r2SCAN run on Mn6Fe7 [R-3m] finished: atomic volume = 13 Å^3/atom
r2SCAN run on Sc5Sn2As [I4/mcm] finished: atomic volume = 22 Å^3/atom
r2SCAN run on CaLu2O4 [Cmcm] finished: atomic volume = 13 Å^3/atom [observed: CaLu2O4 (Pnma): volume 13.29 Å³/atom (diffraction)]
r2SCAN run on Na3MnCr3Se8 [R-3m] finished: atomic volume = 22 Å^3/atom
r2SCAN run on La2Ni4AgSn3 [P-4m2] finished: atomic volume = 20 Å^3/atom
PBEsol run on calcium zirconium oxide (CaZrO3) [Amm2] finished: atomic volume = 14 Å^3/atom [observed: CaZrO3 (Pm-3m): volume 12.99 Å³/atom (diffraction)]
LDA run on MgPbSnS3 [P3m1] finished: atomic volume = 22 Å^3/atom
PBEsol+D3(BJ) run on GaAl2PAs2 [P3m1], at 4 GPa finished: atomic volume = 21 Å^3/atom
PBEsol run on Pd4Ga3Ge [R3] finished: atomic volume = 15 Å^3/atom
r2SCAN run on Ba2PdSn6 [Amm2] finished: atomic volume = 31 Å^3/atom
r2SCAN run on NaAlS2 [R3m] finished: atomic volume = 20 Å^3/atom
r2SCAN+rVV10 run on chromium antimony trisulfide (CrSbS3) [Pnma] finished: atomic volume = 20 Å^3/atom
r2SCAN run on Sr5Cu2In [I4/mcm] finished: atomic volume = 35 Å^3/atom
MS2 run on RhPb [P6/mmm] finished: atomic volume = 21 Å^3/atom [observed: volume 20.61 Å³/atom (diffraction)]
MACE-MPA-0 (machine-learned potential) run on TiCoGe [P63mc] finished: atomic volume = 14 Å^3/atom
r2SCAN+rVV10 run on RbYbInTe3 [Cmcm] finished: atomic volume = 36 Å^3/atom
HSE06 run on Ca3FeCu2O6 [C2/m] finished: atomic volume = 12 Å^3/atom
r2SCAN run on ruthenium monoboride (RuB) [P63/mmc] finished: atomic volume = 10 Å^3/atom
r2SCAN run on LaScAgZn [F-43m] finished: atomic volume = 24 Å^3/atom
PBEsol run on Ni2W2Si3Ge [P4mm] finished: atomic volume = 13 Å^3/atom
r2SCAN run on scheelite-type LiBiF4 finished: atomic volume = 13 Å^3/atom [observed: volume 13.25 Å³/atom (diffraction)]
WC run on TaIrCuIn [F-43m] finished: atomic volume = 16 Å^3/atom
HSE06 run on TaW7 [C2/m] finished: atomic volume = 16 Å^3/atom
r2SCAN+rVV10 run on C12H12B2N4 [P21/c] finished: atomic volume = 9 Å^3/atom
PET-OMat-S (machine-learned potential) run on TaNbCo6 [Fm-3m], +1% biaxial strain in the (110) plane finished: atomic volume = 12 Å^3/atom
HSE06 run on RaO [Fm-3m] finished: atomic volume = 23 Å^3/atom
HSE06 run on Ca6MgCd3Ga2 [I4mm] finished: atomic volume = 28 Å^3/atom
r2SCANh run on Cu3SiO4 [C2] finished: atomic volume = 11 Å^3/atom
PET-OMAD-S (machine-learned potential) run on Na2O [P42/mnm] finished: atomic volume = 17 Å^3/atom [observed: Na2O (Fm-3m): volume 14.25 Å³/atom (diffraction)]
HSE06 run on Sc2RuNi [P4/mmm], at 20 GPa finished: atomic volume = 14 Å^3/atom
r2SCAN run on GaAlN2 [Pmc21] finished: atomic volume = 11 Å^3/atom
r2SCAN run on Ca2AgAu3Ga4 [P-4m2] finished: atomic volume = 20 Å^3/atom